Simulation summary

Calculations on cyanospinel potassium zinc cyanide with optB86b-vdW yield a stiffness matrix element C33 of 26.2 GPa, a stiffness matrix element C44 of 2.9 GPa and a stiffness matrix element C66 of 2.9 GPa.
With PBEsol, we obtain for Cr₄W (I4/m, tetragonal) a stiffness matrix element C33 of 514.7 GPa, a stiffness matrix element C44 of 104.3 GPa, a νH of 0.308, a polycrystalline longitudinal sound velocity of 6.500 km/s, a transverse wave speed cT in a polycrystalline solid of 3.425 km/s and a θD from the mean sound velocity of 495.8 K.
With optB86b-vdW, we obtain for reedmergnerite (NaSi₃BO₈) a stiffness matrix element C33 of 114 GPa, a stiffness matrix element C44 of 55.9 GPa and a stiffness matrix element C66 of 37.0 GPa.
With r²SCAN, we obtain for Mg₂BO₃F (R3̄c, rhombohedral) a stiffness matrix element C33 of 86.08 GPa, a stiffness matrix element C44 of 5.69 GPa and a νH of 0.388.
Calculations on rock-salt SrTe (Fm-3m) with revPBE yield a stiffness matrix element C33 of 67.0 GPa, a stiffness matrix element C44 of 14.7 GPa and a stiffness matrix element C66 of 14.7 GPa.
Calculations on AlB2-type scandium diboride (P6/mmm, hexagonal) with PBE+D3 yield a stiffness matrix element C33 of 393 GPa, a stiffness matrix element C44 of 200 GPa and a stiffness matrix element C66 of 238 GPa.
Calculations on Ba2YCu4O8 (Cmmm) with r2SCAN+D4 yield a stiffness matrix element C33 of 201 GPa, a stiffness matrix element C44 of 18.1 GPa and a stiffness matrix element C66 of 60.4 GPa.
Calculations on V₂TiSiC₄ (P3m1, trigonal) with HSE06 yield a stiffness matrix element C33 of 365.3 GPa, a stiffness matrix element C44 of 47.23 GPa, a νH of 0.340, a polycrystalline longitudinal sound velocity of 8.744 km/s, a transverse wave speed cT in a polycrystalline solid of 4.305 km/s and a θD from the mean sound velocity of 640.6 K.
Calculations on ordered Pt₂Ge₀.₅Si₀.₅ (P4/mmm, tetragonal) with PBEsol yield a stiffness matrix element C33 of 241.5 GPa, a stiffness matrix element C44 of 57.29 GPa, a Drude ħω_p (rms average over x, y and z) of 7.010 eV, an intraband plasma energy for polarisation parallel to the basal plane of 5.784 eV, a bare c-axis plasma frequency ωp,c of 8.973 eV and a bulk resistivity × MFP, directional mean of 11.47 10⁻¹⁶ Ω m².
When Na (Im-3m) is measured, the C44 is 4.2 GPa (bcc). Calculations on body-centered cubic sodium with PBE yield a stiffness matrix element C33 of 8.8 GPa, a stiffness matrix element C44 of 6.2 GPa and a stiffness matrix element C66 of 6.2 GPa.
When MgSiO3 (R-3) is measured, the C33 is 382 GPa (ilmenite, single crystal), the C44 is 106 GPa (ilmenite, single crystal) and the C66 is 152 GPa (ilmenite, single crystal). With LDA, we obtain for akimotoite (magnesium metasilicate) a stiffness matrix element C33 of 372 GPa, a stiffness matrix element C44 of 111 GPa and a stiffness matrix element C66 of 153 GPa.
In the lab, Mg(OH)2 (P-3m1) shows a C33 of 46.3 GPa (brucite, trigonal, single crystal, 300 K, Brillouin scattering) and a C44 of 21.7 GPa (brucite, trigonal, single crystal, 300 K, Brillouin scattering). Calculations on brucite magnesium hydroxide with r2SCAN+rVV10 yield a stiffness matrix element C33 of 79.5 GPa, a stiffness matrix element C44 of 31.8 GPa and a stiffness matrix element C66 of 63.4 GPa.
In experiments on DyVO4 (I41/amd), the C66 is 15 GPa (tetragonal I4_1/amd, 298 K, Brillouin scattering). With LDA, we obtain for zircon dysprosium vanadate a stiffness matrix element C33 of 353 GPa, a stiffness matrix element C44 of 47.9 GPa and a stiffness matrix element C66 of 16.9 GPa.
Calculations on Na2BeGeP2 (P3m1) with PBEsol yield a stiffness matrix element C33 of 65.16 GPa, a stiffness matrix element C44 of 9.36 GPa and a νH of 0.270.
With PBEsol, we obtain for TiY₂CaO₆ (R3, rhombohedral) a stiffness matrix element C33 of 165.9 GPa, a stiffness matrix element C44 of 62.62 GPa, a νH of 0.299, a polycrystalline longitudinal sound velocity of 6.910 km/s, a transverse wave speed cT in a polycrystalline solid of 3.701 km/s and a θD from the mean sound velocity of 524.0 K.
Calculations on β-FeB (Pnma) with BEEF-vdW yield a stiffness matrix element C33 of 446 GPa, a stiffness matrix element C44 of 199 GPa and a stiffness matrix element C66 of 184 GPa.
Calculations on ordered Cs₂Te₀.₅Se₀.₅ (P4/mmm, tetragonal) with PBEsol+D3(BJ)-ATM yield a stiffness matrix element C33 of 23.01 GPa, a stiffness matrix element C44 of 3.92 GPa, a νH of 0.356, a polycrystalline longitudinal sound velocity of 2.211 km/s, a transverse wave speed cT in a polycrystalline solid of 1.046 km/s and a θD from the mean sound velocity of 95.87 K.
Calculations on Mo₂TaN₃ (R32, rhombohedral) with HSE06 yield a stiffness matrix element C33 of 797.6 GPa, a stiffness matrix element C44 of 175.5 GPa, a νH of 0.268, a polycrystalline longitudinal sound velocity of 7.658 km/s, a transverse wave speed cT in a polycrystalline solid of 4.309 km/s and a θD from the mean sound velocity of 659.4 K.
Calculations on Sn₂In₃PdCa₃ (P6̄2m, hexagonal) with PBEsol yield a stiffness matrix element C33 of 87.58 GPa, a stiffness matrix element C44 of 44.38 GPa, a νH of 0.250, a polycrystalline longitudinal sound velocity of 4.033 km/s, a transverse wave speed cT in a polycrystalline solid of 2.329 km/s and a θD from the mean sound velocity of 264.7 K.
In the lab, Ge (Fd-3m) shows a C44 of 67.1 GPa (diamond structure). With HSE06+D3, we obtain for diamond-cubic germanium a stiffness matrix element C33 of 135 GPa, a stiffness matrix element C44 of 72.6 GPa and a stiffness matrix element C66 of 72.6 GPa.
Calculations on NbTaCSe₂ (P3m1, trigonal) with HSE06+D3(BJ) yield a stiffness matrix element C33 of 126.8 GPa, a stiffness matrix element C44 of 44.34 GPa and a νH of 0.192.
Calculations on W4VC5 (P-6m2) with PBEsol yield a stiffness matrix element C33 of 925.8 GPa, a stiffness matrix element C44 of 251.1 GPa, a νH of 0.231, a polycrystalline longitudinal sound velocity of 7.171 km/s, a transverse wave speed cT in a polycrystalline solid of 4.242 km/s and a θD from the mean sound velocity of 648.0 K.
Calculations on SnAl₂Rh₂ (P3̄m1, trigonal) with HSE06 yield a stiffness matrix element C33 of 266.0 GPa, a stiffness matrix element C44 of 54.46 GPa, a νH of 0.315, a polycrystalline longitudinal sound velocity of 5.753 km/s, a transverse wave speed cT in a polycrystalline solid of 2.990 km/s and a θD from the mean sound velocity of 390.6 K.
Calculations on InCuTi (P6₃/mmc, hexagonal) with PBEsol yield a stiffness matrix element C33 of 183.0 GPa, a stiffness matrix element C44 of 58.56 GPa, a Drude ħω_p (rms average over x, y and z) of 4.146 eV, an intraband plasma energy for polarisation parallel to the basal plane of 2.591 eV, a bare c-axis plasma frequency ωp,c of 6.177 eV and a bulk resistivity × MFP, directional mean of 9.829 10⁻¹⁶ Ω m².
With PBEsol, we obtain for AlGa₂ZnBa (I4̄m2, tetragonal) a stiffness matrix element C33 of 86.77 GPa, a stiffness matrix element C44 of 52.60 GPa, a νH of 0.231, a polycrystalline longitudinal sound velocity of 4.343 km/s, a transverse wave speed cT in a polycrystalline solid of 2.570 km/s and a θD from the mean sound velocity of 305.2 K.
Calculations on NbW2Al (P4/mmm) with HSE06 yield a stiffness matrix element C33 of 236.2 GPa, a stiffness matrix element C44 of 160.9 GPa, a νH of 0.350, a polycrystalline longitudinal sound velocity of 5.102 km/s, a transverse wave speed cT in a polycrystalline solid of 2.450 km/s and a θD from the mean sound velocity of 325.5 K.
Calculations on ZnFeBa₂N (P4/mmm, tetragonal) with HSE06 (remark: not the ground state; doubtful) yield a stiffness matrix element C33 of 248.7 GPa, a stiffness matrix element C44 of 18.69 GPa, a νH of 0.279, a polycrystalline longitudinal sound velocity of 4.088 km/s, a transverse wave speed cT in a polycrystalline solid of 2.262 km/s and a θD from the mean sound velocity of 261.6 K.
Calculations on Hf₃SSe₃Te₂ (P3m1, trigonal) with rVV10 yield a stiffness matrix element C33 of 41.25 GPa, a stiffness matrix element C44 of 10.83 GPa and a νH of 0.242.
With PBEsol, we obtain for Cd₅NiTi₂ (I4/mmm, tetragonal) a stiffness matrix element C33 of 131.9 GPa, a stiffness matrix element C44 of 65.86 GPa, a νH of 0.333, a polycrystalline longitudinal sound velocity of 4.260 km/s, a transverse wave speed cT in a polycrystalline solid of 2.134 km/s and a θD from the mean sound velocity of 274.7 K.
With LDA, we obtain for SnInTe₃ (P3̄1m, trigonal) a stiffness matrix element C33 of 27.47 GPa, a stiffness matrix element C44 of 4.40 GPa and a νH of 0.314.